DFT results

formula  symmetry  case  method  remark  result  observed
Ca₄Ni  Pm-3m  -  r2SCAN meta-GGA  -  field gradient Vzz (Ni) 0.00 ×10²¹ V/m²  -
Ta₅N₆ (10-10) surface  P6₃/mcm  Ta₂N₂-terminated, with Ta₂N₂ beneath  r2SCAN meta-GGA  -  work function 3.93 eV  -
Hf4C2Bi  R-3m  -  r2SCAN meta-GGA  -  width of hyperbolic range 0.00 eV; mean interband ε2 from 800 to 2500 nm 40  -
Tl₃UCl₇  P1  -  HSE06 hybrid DFT  -  sizes of the largest moments within atomic spheres (U) 1.87 μB  -
Y₄AlSi₃  Pmm2  -  r2SCAN meta-GGA  -  elastic constant (C11) 173 GPa; elastic constant (C12) 59.6 GPa; elastic constant (C13) 27.3 GPa; elastic constant (C22) 151 GPa; elastic constant (C23) 43.8 GPa; elastic constant (C33) 187 GPa  -
TiMnSb (010) surface  Pnma  7.6 Å film  PBEsol+DMFT  -  largest lasting moment of a d shell in the paramagnet 3.585 μB; largest instantaneous moment of a d shell 3.709 μB  -
Ni₂PtCu₂Zn₂  C2/m  -  r2SCAN meta-GGA  -  mean Bader basin volume (Ni) 11.2 Å³; mean Bader basin volume (Pt) 17.6 Å³; mean Bader basin volume (Cu) 11.7 Å³; mean Bader basin volume (Zn) 11.1 Å³  -
Sc₃SbTe₂  Immm  -  r2SCAN+rVV10  -  shear modulus 38 GPa; Young's modulus 96 GPa  -
Ca3Be2(HPO4)2(PO4)2·4H2O  P-1  -  r2SCAN meta-GGA  -  electron effective mass 0.52 electron masses  -
SrVSeO₆  P-31c  -  r2SCAN shifted to the HSE06 gap  -  onset of direct absorption at 1 per μm 2.99 eV; computed onset above band gap 0.04 eV; onset of direct absorption at 10 per μm 3.06 eV; direct absorption at 589 nm 0.00 per μm; efficiency of an ideal solar cell 0.5 μm thick by direct absorption 4.6 %  -
La₆Al₃S₁₄  P3  -  r2SCAN meta-GGA  metallic, and in good metals electrons carry most of the heat  bulk over shear modulus 2.26; longitudinal sound speed 4.84 km/s; transverse sound speed 2.55 km/s; mean sound speed 2.85 km/s; Debye temperature 296 K; minimum lattice thermal conductivity 0.67 W/(m K)  -
Zn2Ga3  C2/m  -  r2SCAN meta-GGA  -  resistivity times mean free path along worst axis 8.06 ×10⁻¹⁶ Ω m²  -
amorphous O-Si-N (36.4 at.% Si and 18.2 at.% N, balance O)  -  interstitial N, mean over sites  HSE06 hybrid DFT  this method failed its lab check in oxides; a learned potential made the glass; HSE06 spreads holes too much in silica  transition level above valence band (+1/0) 1.27 eV; transition level below conduction band (+1/0) 4.18 eV; transition level above valence band (0/-1) 2.92 eV; transition level below conduction band (0/-1) 2.53 eV; transition level above valence band (-1/-2) 3.74 eV; transition level below conduction band (-1/-2) 1.71 eV  -
L12 Pt₃Ag  -  -1% uniaxial strain along [110]  HSE06 hybrid DFT  -  mean Fermi velocity 5.528 10⁵ m/s; energy relative to the unstrained cell 1.017 meV/atom; uniaxial stress, positive in tension -2.076 GPa  -
chalcopyrite-type zinc tin phosphide  -  conduction electrons  r2SCAN + SOC  -  Seebeck coefficient at 900 K (doping 1e+18 per cm³) -604 μV/K; Seebeck coefficient at 900 K (doping 1e+19 per cm³) -417 μV/K; Seebeck coefficient at 900 K (doping 1e+20 per cm³) -265 μV/K; Seebeck coefficient at 900 K (doping 1e+21 per cm³) -135 μV/K  -
wurtzite beryllium telluride  -  -  r2SCAN meta-GGA  without LO-TO splitting  highest zone-center phonon 501 cm⁻¹  BeTe (F-43m): highest zone-centre phonon = 461 cm⁻¹ (film, Raman scattering)